DFT results

| Crystal | Symmetry | Functional | Calculated band gap [eV] | measured |
|---|---|---|---|---|
| delafossite CuGaO2 | R-3m | r2SCANh | 2.2 | band gap = 2.55 eV (powder, optical absorption) |